We ran PET-OMat-S (machine-learned potential) on Ti2CuAl (space group P4/mmm, tetragonal) and found that its bulk modulus K is 115 GPa.
We ran HSEsol on Cs2BeAs2 (space group C2/c, monoclinic) and found that its net magnetization is 0.0 μB/atom.
When MoS2 (P63/mmc) is measured, the surface electron affinity is 4 eV. We ran HSE06 hybrid DFT on a sheet of 3R-MoS2 (space group R3m) (2 layers) (remark: doubtful: the step to a band edge, which was taken from another method's bands, may not hold here) and found that its surface electron affinity is 4.0 eV.
When Li3B2C6 (space group P6/mmm, hexagonal) is calculated with DFT (PBE), the crystal density is 2.22 g/cm^3, the signed distance to the hull of all other phases (positive above) is 5 meV per atom, the crystal binding energy relative to isolated atoms is 6.07 eV per atom and the density of states at the Fermi level is 0.10 per eV per atom.
When NaPt (space group P63/mmc, hexagonal) is calculated with r²SCAN+rVV10, the crystal density is 7.71 g/cm^3, the crystal binding energy relative to isolated atoms is 3.53 eV per atom and the density of states at the Fermi level is 0.412 per eV per atom.
Measurements on unstrained BN (F-43m) find a volume of 5.91 Å³/atom (diffraction). When zinc-blende boron nitride (+2% biaxial strain in the (111) plane) is calculated with PET-OMat-S (machine-learned potential), the volume per atom is 6 Å^3/atom.
We ran PET-OMAD-S (machine-learned potential) on Zn5S2Se3 (space group I-4m2) (+0.5% biaxial strain in the (100) plane) and found that its volume per atom is 21 Å^3/atom.
When LaFeI5Br (space group P1) is calculated with r²SCAN+rVV10, the maximum on-site magnetic moment is 3.85 μ_B, the saturation magnetic polarisation J_s is 0.00 T and the energy gain of the FM state over the most stable alternative spin configuration is -11 meV per magnetic atom.
We ran revPBE on TiW3Al2C2 (space group P3m1, trigonal) and found that its volume per atom is 14 Å^3/atom.
We ran DFT (PBE) on PdNiGe2 (space group Pmc21, orthorhombic) (on the lattice of PdNiSi2) and found that its average nearest-neighbor distance is 2.360 Å and its mean distance between the germanium site and the 8 closest atoms is 2.528 Å.
When LaAuS2 (space group R-3m, rhombohedral) is calculated with r2SCAN meta-GGA, the calculated E_g is 2.5 eV.
We ran DFT (PBEsol) on Ti4In2ON (space group P-3m1, trigonal) and found that its ratio of the largest to the smallest principal resistivity is 1.76, its electrical resistivity due to phonon scattering at room temperature along the least resistive direction is 58.10 uOhm cm, its line resistivity at 8 nm linewidth and 300 K (square cross-section) is 73.8 uOhm cm, its τ_Drude(300 K) is 7.9 fs, its unscreened plasma energy ħω_p calculated with the PBEsol functional is 3.02 eV and its Ziman resistivity ρ_e-ph at T = 77 K is 7.32 uOhm cm.